rhombohedral K4ZnP2 (potassium zinc phosphide) (space group R-3m); PET-OMAD-S (machine-learned potential); lowest optical phonon at the zone centre (negative if imaginary) 49.73 cm⁻¹; mean linear thermal expansion coefficient at 300 K 28.08 10⁻⁶/K; thermal expansion coefficient across the c axis at 300 K 34.61 10⁻⁶/K; thermal expansion coefficient along the c axis at 300 K 15.01 10⁻⁶/K; mean Grüneisen parameter at 300 K 1.238; heat capacity at constant pressure at 300 K 172.34 J/(mol K)
Sr2Pd2Pt2P3 (space group I-4m2); PBEsol, quasi-harmonic to first order, at constant pressure; heat capacity at constant pressure at 300 K by PBEsol 214.2 J/(mol K)
LiGa (space group Fd-3m); PET-OMAD-S (machine-learned potential); lowest optical phonon at the zone centre (negative if imaginary) 171.1 cm⁻¹; mean linear thermal expansion coefficient at 300 K 30.74 10⁻⁶/K; mean Grüneisen parameter at 300 K 1.622; heat capacity at constant pressure at 300 K 47.04 J/(mol K); entropy at 298.15 K 59.28 J/(mol K)
Na2Zn4O5 (space group C2/m); PET-MAD, harmonic (on a structure that the potential relaxed and DFT didn't); ratio of the lowest phonon gap's upper edge to its lower (1 if there is no gap) by a learned potential 1.04; zero-point energy by a learned potential 53.8 meV per atom; vibrational entropy at 298 K by a learned potential 258 J/(mol K); harmonic heat capacity at 298 K by a learned potential 228 J/(mol K)
LiF (space group Fm-3m), at 15 GPa; GGA-PBE; mean linear thermal expansion coefficient at 300 K 16.23 10⁻⁶/K; mean Grüneisen parameter at 300 K 1.415; heat capacity at constant pressure at 300 K 37.96 J/(mol K); entropy at 298.15 K 28.12 J/(mol K) [expt.: LiF (Fm-3m) at ambient pressure: linear thermal expansion coefficient = 32.9 10⁻⁶/K (283 K), heat capacity = 9.67 cal/(mol K) (273 to 293 K, mean over range); LiF (NaCl structure, Fm-3m) at ambient pressure: Grüneisen parameter = 1.58 (high-temperature limit); LiF (cubic, Fm-3m) at ambient pressure: standard entropy = 35.9 J/(mol K) (298 K)]
AlB2-type ZrB2 (space group P6/mmm); GGA-PBEsol; mean linear thermal expansion coefficient at 300 K 4.695 10⁻⁶/K; mean Grüneisen parameter at 300 K 1.340; heat capacity at constant pressure at 300 K 48.18 J/(mol K); entropy at 298.15 K 35.19 J/(mol K) [expt.: linear thermal expansion coefficient = 6.8 10⁻⁶/K (AlB2 type), heat capacity = 48.2 J/(mol K) (C32, 298 K), standard entropy = 35.94 J/(mol K) (single crystal, 298.15 K, adiabatic calorimetry)]
rock salt CaS (space group Fm-3m); GGA-PBEsol; mean linear thermal expansion coefficient at 300 K 13.43 10⁻⁶/K; mean Grüneisen parameter at 300 K 1.458; heat capacity at constant pressure at 300 K 46.80 J/(mol K); entropy at 298.15 K 55.88 J/(mol K) [expt.: linear thermal expansion coefficient = 17 10⁻⁶/K (rock salt, 298 K), heat capacity = 47.4 J/(mol K) (single crystal, 298 K), standard entropy = 13.5 cal/(mol K) (crystalline solid, 298.15 K, low-temperature calorimetry)]
tetragonal Sr2CuO4 (strontium copper oxide) (space group I4/mmm); r²SCAN+rVV10, harmonic, at constant volume; harmonic heat capacity at 298 K by r2SCAN 145.6 J/(mol K)
BSb (space group F-43m); GGA-PBEsol; mean linear thermal expansion coefficient at 300 K 4.533 10⁻⁶/K; mean Grüneisen parameter at 300 K 0.839; heat capacity at constant pressure at 300 K 37.36 J/(mol K); entropy at 298.15 K 41.72 J/(mol K)
orthorhombic HfRuH3 (hafnium ruthenium hydride) (space group Cmcm), element: H; PET-OMat, harmonic (on a structure that the potential relaxed and DFT didn't); ratio of the lowest phonon gap's upper edge to its lower (1 if there is no gap) by a learned potential 2.91; zero-point energy by a learned potential 132.1 meV per atom; vibrational entropy at 298 K by a learned potential 79.5 J/(mol K); harmonic heat capacity at 298 K by a learned potential 63.5 J/(mol K); mean frequency of H's vibrations by a learned potential 1089 cm⁻¹; root-mean-square displacement of H along one axis at 298 K by a learned potential 0.140 Å
rock salt HfC; PET-OMAD-S (machine-learned potential); mean linear thermal expansion coefficient at 300 K 6.648 10⁻⁶/K; mean Grüneisen parameter at 300 K 1.744; heat capacity at constant pressure at 300 K 38.72 J/(mol K); entropy at 298.15 K 41.56 J/(mol K) [expt.: linear thermal expansion coefficient = 6.59 10⁻⁶/K (fcc), heat capacity = 36.2 J/(mol K) (ceramic), standard entropy = 40.1 J/(mol K) (298 K)]
AlBNP (space group R3m); GGA-PBEsol; entropy at 298.15 K 43.28 J/(mol K)
Pd2GaSn (space group P63/mmc); r²SCAN, harmonic; ratio of the lowest phonon gap's upper edge to its lower (1 if there is no gap) by r2SCAN 1.11; zero-point energy by r2SCAN 23.0 meV per atom; vibrational entropy at 298 K by r2SCAN 161.2 J/(mol K)
tetragonal Y2NiPd3Ge4 (yttrium nickel palladium germanide) (space group P-4m2), element: Y; a learned potential, harmonic, on a structure that the potential relaxed and DFT didn't; ratio of the lowest phonon gap's upper edge to its lower (1 if there is no gap) by a learned potential 1.04; zero-point energy by a learned potential 28.1 meV per atom; vibrational entropy at 298 K by a learned potential 361 J/(mol K); mean frequency of Y's vibrations by a learned potential 123 cm⁻¹; root-mean-square displacement of Y along one axis at 298 K by a learned potential 0.085 Å
dolomite-type MgCdC2O6; PET-OMAD-S (machine-learned potential); mean linear thermal expansion coefficient at 300 K 9.584 10⁻⁶/K; mean Grüneisen parameter at 300 K 1.137; heat capacity at constant pressure at 300 K 159.0 J/(mol K); entropy at 298.15 K 164.5 J/(mol K)
calcite-type FeBO3; harmonic phonons (r²SCAN+U, with PBE+U's Born charges); vibrational entropy at 298 K by r2SCAN+U 64.0 J/(mol K); lowest phonon among the waves that double the cell (negative if imaginary) by r2SCAN+U 148 cm⁻¹; ratio of the lowest phonon gap's upper edge to its lower (1 if there is no gap) by r2SCAN+U 1.21; highest phonon at Γ without the LO shift by r2SCAN+U 1228 cm⁻¹; most imaginary phonon (negative, or 0 if there is none) by r2SCAN+U 0 cm⁻¹; lowest optical phonon at Γ (negative if imaginary) by r2SCAN+U 222 cm⁻¹
trigonal TmRh2P2 (thulium rhodium phosphide) (space group P-3m1); PBEsol, quasi-harmonic to first order, at constant pressure, with the electrons' part, if any; heat capacity at constant pressure at 300 K by PBEsol 115.0 J/(mol K)
trigonal CoCuAl3 intermetallic (space group P3m1); GGA-PBEsol; lowest optical phonon at the zone centre (negative if imaginary) 182.2 cm⁻¹; mean linear thermal expansion coefficient at 300 K 10.27 10⁻⁶/K; thermal expansion coefficient across the c axis at 300 K 11.33 10⁻⁶/K; thermal expansion coefficient along the c axis at 300 K 8.159 10⁻⁶/K; mean Grüneisen parameter at 300 K 1.541; heat capacity at constant pressure at 300 K 112.60 J/(mol K)
Na3TmTl4 (space group Im-3m); PBEsol, quasi-harmonic to first order, at constant pressure, with the electrons' part, if any; heat capacity at constant pressure at 300 K by PBEsol 204.0 J/(mol K)
orthorhombic BaAgO2Cl (space group Fmmm); PBEsol, harmonic, at constant volume; harmonic heat capacity at 298 K by PBEsol 107.0 J/(mol K)
rhombohedral NaInSe2 (sodium indium selenide) (space group R-3m); PET-OMAD-S (machine-learned potential); entropy at 298.15 K 161.04 J/(mol K)
tetragonal ScClF2 (space group P4/mmm); PBEsol, harmonic, at constant volume; harmonic heat capacity at 298 K by PBEsol 87.6 J/(mol K)
wulfenite (PbMoO4) (space group I41/a); PBEsol, quasi-harmonic to first order, at constant pressure, with the electrons' part, if any; heat capacity at constant pressure at 300 K by PBEsol 121.2 J/(mol K) [expt.: heat capacity = 119.7 J/(mol K) (298.15 K, evaluated compilation)]
hexagonal antiperovskite Ba3BiN; PBEsol, quasi-harmonic to first order, at constant pressure, with the electrons' part, if any; heat capacity at constant pressure at 300 K by PBEsol 122.0 J/(mol K)